Calculated properties

[PBEsol] Al₂GaPSb₂ in No. 44: volume per atom = 25.8 Å3/atom
[HSE06] InW₃ in No. 123: volume per atom = 17.1 Å3/atom
[r2SCANh] Ni9MnTi6O24 in R3: volume per atom = 9.8 Å3/atom
[r2SCAN+U] NiHg₃K₂O₆ in No. 148: volume per atom = 17.0 Å3/atom
[GFN1-xTB (tight binding)] Ti₂ZrHfS₄Se₄ in No. 12, at 3 GPa (remark: doubtful: it relaxed to a cell whose proportions differ from the given one's by over 8%): volume per atom = 19.4 Å3/atom
[r2SCAN] Ga₅Ru₆Mg in No. 71: volume per atom = 13.7 Å3/atom
[HSE06] YInSi2O7 in C2: volume per atom = 12.4 Å3/atom
[r2SCAN+rVV10] Rb2Y2PaSe6 in C2/m: volume per atom = 33.0 Å3/atom
[r2SCAN+rVV10] Gd₂H₂IBr₃ in No. 156: volume per atom = 23.7 Å3/atom
[PET-MAD-S 1.6 (machine-learned potential)] cristobalite-type BAsO₄ in No. 82, +1.2% biaxial strain in the (110) plane: volume per atom = 11.7 Å3/atom; vs expt.: unstrained BAsO4 (I-4): volume = 11.26 Å³/atom (diffraction)
[r2SCAN] Sn₅Ag₃P₆ in No. 121: volume per atom = 23.6 Å3/atom
[r2SCAN] CsAuTl in P21/c: volume per atom = 37.6 Å3/atom
[r2SCAN] Zr2AgSi in P-1: volume per atom = 18.9 Å3/atom
[PBEsol] Ag2AlGaSTe3 in P1: volume per atom = 27.3 Å3/atom
[r2SCAN] Zn₁₁CuTi in No. 12: volume per atom = 14.1 Å3/atom
[r2SCAN] Zn₄Co₂Y₃ in No. 12: volume per atom = 19.3 Å3/atom
[LDA] Co₄RuNb in No. 216 (remark: doubtful): volume per atom = 11.4 Å3/atom
[r2SCAN+U] ErFe3(BO3)4 in R32: volume per atom = 9.9 Å3/atom; vs expt.: volume = 10.03 Å³/atom (296 K, diffraction)
[r2SCAN+rVV10] Ni₅GeS₂ in No. 139: volume per atom = 13.4 Å3/atom
[PET-OMat-S (machine-learned potential)] CuRh4Ti5 in P4/mmm: volume per atom = 14.9 Å3/atom
[r2SCAN] Ga₆FeLa₂ in No. 225: volume per atom = 20.0 Å3/atom
[r2SCAN+D3(BJ)-ATM] In₃Ir in No. 62: volume per atom = 20.7 Å3/atom
[r2SCAN] AgCu₃Sr₂Sb₄ in No. 115: volume per atom = 23.3 Å3/atom
[r2SCAN+rVV10] Be₂ThBa₂As₄ in No. 12: volume per atom = 25.3 Å3/atom
[r2SCAN+rVV10] AgBa₃As₄ in No. 71: volume per atom = 31.4 Å3/atom
[r2SCAN+rVV10] PHF₄ in No. 42: volume per atom = 12.0 Å3/atom
[r2SCAN] PtRe₂C in No. 194: volume per atom = 12.5 Å3/atom
[r2SCAN] Cu₄AgTa in No. 216: volume per atom = 13.2 Å3/atom
[r2SCAN] RhSr₂Si₃ in No. 69: volume per atom = 23.1 Å3/atom
[r2SCAN] CoNi3Cu10 in C2: volume per atom = 11.2 Å3/atom
[r2SCAN+U] Ti₂CrO₅ in No. 63: volume per atom = 11.7 Å3/atom; vs expt.: Ti2CrO5 (C2/c): volume = 10.37 Å³/atom (diffraction)
[PBEsol] Rb₂TeO₂F₄ in No. 87: volume per atom = 19.4 Å3/atom